Ba₂Cr₂CuF₁₄ (C2/c) | r²SCAN+U | magnetization 0.13 T
Fe₂O₆W (Cmc2₁) | r²SCAN+U | magnetisation μ₀M with spins free to rotate 0.00 T | m_net per magnetic atom (spins free to rotate) 0.00 μB
GeSi₂ (I4̄m2), +2.4% uniaxial strain along [001], other dimensions held | PBE0 | calculated E_g (direct) 1.994 eV
In₂Ta₃Ti₃ (I4mm) | r²SCAN | average DOS within approximately ±0.2 eV of the Fermi level 0.718 states/eV per atom | Hill-averaged shear modulus G_H 68.11 GPa | E_VRH 175.1 GPa | elastic constant C11 254.3 GPa | elastic constant C12 66.18 GPa | elastic constant C13 101.5 GPa
B₆K (Pm3̄m) | r²SCAN | optical dielectric constant (real part, 633 nm) -1.2 | imaginary relative permittivity (2nk) at 633 nm 0.48
AlB2-type B₂Ta, single indium impurity atom | r²SCAN | dilute heat of solution of In 4.04 eV | ΔH_sol(In) at saturation 4.04 eV | relaxation volume of the In solute 4.7 Å³
dolomite-type B₂O₆SnSr, (011̄2) face, terminated by a half-occupied layer of O, with B, O, a half-occupied layer of O and SrSn beneath, from the bulk band edges | r²SCAN | CBM depth below vacuum 3.17 eV
Mg₄PtSi₂ (R3̄m) | r²SCAN | unscreened intraband plasma energy 4.55 eV | minimum unscreened plasma energy over polarizations 3.96 eV | position of the lowest plasmon resonance 13.55 eV | α_s (opaque sample) 49 % | luminous transmittance of a 10 nm thick film 30 % | width of the hyperbolic region 0.00 eV
H₂MnO₈S₂ (P2₁/c) | r²SCAN+U | specific heat at constant volume at 298 K 0.760 J/g·K
InRh₂Zn (P4/mmm), -2% biaxial strain in the (110) plane | mBEEF | V/N 14.4 Å3/atom
InSiTe₃ (P3̄1m), (0001) face | HSE06, as a correction to r²SCAN+rVV10 | surface HSE06 ionisation potential (IP) 5.33 eV | E_vac − E_CBM (HSE06, most stable face) 4.54 eV
FO₃TaZn (P1̄) | HSE06 | calculated E_gap 6.01 eV
AsHfSb (P4/nmm) | r²SCAN | smallest arsenic–arsenic separation d_min 2.76 angstrom | d_NN(Hf–As) 2.84 angstrom | d_NN(Hf–Sb) 2.98 angstrom
Ag₃Sn(001) (Pmmn) on IrO₂(110) (P4₂/mnm) | r²SCAN+rVV10 | ideal work of separation 1.87 J m-2 | minimum atom–atom distance between film and substrate 2.19 angstrom | contact potential V_c -1.65 eV
GePdS₂Se (C2/m), n-type conduction | HSE06 + SOC | largest ratio of power factor to scattering time at room temperature with a thermopower of at least 100 μV/K in magnitude 7.8 ×10¹⁰ W/(m K² s) | largest ratio of power factor to scattering time at 600 K with a thermopower of at least 100 μV/K in magnitude 33 ×10¹⁰ W/(m K² s)
AcNa₂PuSe₄ (P2/m) | r²SCAN+rVV10 | average volume of sodium atoms by Bader partitioning 9.9 Å³ | average volume of actinium atoms by Bader partitioning 25.2 Å³ | average volume of plutonium atoms by Bader partitioning 22.1 Å³ | average volume of selenium atoms by Bader partitioning 39.7 Å³
HfSe₂ (P3̄m1) | r²SCAN+rVV10 | κ_L along the highest-κ direction at room temperature (r2SCAN, BTE) 11.48 W/mK
Ac₂At₂Sn (R3̄m) | HSE06 | calculated E_gap 0.71 eV
Ca₂Sb (I4/mmm) | HSE06 + SOC | undoped a-axis Seebeck coefficient at room temperature -289 μV/K | undoped a-axis Seebeck coefficient at 600 K -239 μV/K | undoped a-axis Seebeck coefficient at 900 K -209 μV/K | thermoelectric power of the undoped crystal parallel to the c axis at room temperature 346 μV/K | thermoelectric power of the undoped crystal parallel to the c axis at 600 K 230 μV/K | thermoelectric power of the undoped crystal parallel to the c axis at 900 K 93 μV/K
O₃U (Pm3̄m), p-type transport | HSE06 + SOC | Seebeck coefficient (1e+18 cm⁻³ doping, 900 K) 657 μV/K | Seebeck coefficient (1e+19 cm⁻³ doping, 900 K) 459 μV/K | Seebeck coefficient (1e+20 cm⁻³ doping, 900 K) 266 μV/K | Seebeck coefficient (1e+21 cm⁻³ doping, 900 K) 103 μV/K
Sc2ZrNbN4 (P2/m) | r²SCAN | stiffness coefficient c11 474 GPa | stiffness coefficient c12 130 GPa | stiffness coefficient c13 149 GPa | stiffness coefficient c22 473 GPa | stiffness coefficient c23 155 GPa | stiffness coefficient c33 455 GPa
Ca4PbS5 (C2/m) | r²SCAN + SOC | valence-band spin splitting Δ_v 0.00 meV | valence-band spin-splitting coefficient α 0.00 eV Å | spin-orbit-induced spin splitting in the conduction band 0.00 meV | conduction-band spin-splitting constant α 0.00 eV Å
YScIrPd (F-43m) | r²SCAN | electron occupation of the 4d subshell per palladium atom 9.3 | occupied Pd 4d band center relative to the Fermi level -3.59 eV
Cs₄O₄Pb (P2₁/c) | r²SCAN+rVV10 | V/N 26.0 Å3/atom; vs lab value: volume = 26.64 Å³/atom (diffraction)